TiZrHf2N4 [I-4m2] by SevenNet-l3i5 (machine-learned potential) -> average volume per atom 11 A^3/atom
CuAgS [Cmcm], -1.5% biaxial strain parallel to (001) by PBEsol (remark: doubtful: it relaxed to a cell whose proportions differ from the given one's by over 8%) -> average volume per atom 17 A^3/atom; vs expt.: unstrained CuAgS (Cmcm): volume 18.00 Å³/atom (diffraction)
RuFeO4 [Cmmm] by r2SCAN+U -> average volume per atom 11 A^3/atom
BaSi2O5 [Cmc2_1] by PBE -> average volume per atom 18 A^3/atom; vs expt.: BaSi2O5 (Pnma): volume 15.05 Å³/atom (diffraction)
L10 GaTi by r2SCAN -> average volume per atom 15 A^3/atom
B2 AgMg, P = 10 GPa by r2SCAN -> average volume per atom 16 A^3/atom; vs expt.: AgMg (Pm-3m) at ambient pressure: volume 17.64 Å³/atom (diffraction)
Mn3CoRbO8 [R-3m] by r2SCAN+rVV10 -> average volume per atom 14 A^3/atom
Nb2CsO4F3 [Fmm2] by r2SCAN+rVV10 -> average volume per atom 14 A^3/atom
W2Nb2C3 [I4/mmm] by optB88-vdW -> average volume per atom 12 A^3/atom
ZnCdSe2 [P-4m2], P = 6 GPa by PBEsol -> average volume per atom 23 A^3/atom
Pt2SbTe2 [P6_3/mmc] by r2SCAN+rVV10 -> average volume per atom 23 A^3/atom
Hf3Ge2 [P4/mbm] by r2SCAN -> average volume per atom 19 A^3/atom
GaIn3Se3S [P3m1], +2.4% biaxial strain parallel to (0001) by vdW-DF-cx -> average volume per atom 28 A^3/atom
Zn2PtPdSb2 [P-4m2] by r2SCAN -> average volume per atom 19 A^3/atom
BeIrHf [P-62m] by PBEsol -> average volume per atom 14 A^3/atom
Co2HfSi2 [I4/mmm] by rSCAN -> average volume per atom 13 A^3/atom
fcc Pt by PBE -> average volume per atom 16 A^3/atom; vs expt.: volume 15.09 Å³/atom (diffraction)
NaAlS2O8 [C2/m] by r2SCAN -> average volume per atom 12 A^3/atom
PdSr2O3 [Immm] by SevenNet-l3i5 (machine-learned potential) -> average volume per atom 16 A^3/atom; vs expt.: volume 15.10 Å³/atom (diffraction)
Ir3Si [Pm-3m] by AM05 -> average volume per atom 14 A^3/atom
Au3Cs3As2 [P6_3mc] by r2SCAN+rVV10 -> average volume per atom 36 A^3/atom
VCu2TlS4 [Ama2] by r2SCAN+rVV10 -> average volume per atom 21 A^3/atom
B3O4Cl [Fdd2] by PBE -> average volume per atom 15 A^3/atom
PbBr [I4/mmm] by r2SCAN+rVV10 -> average volume per atom 35 A^3/atom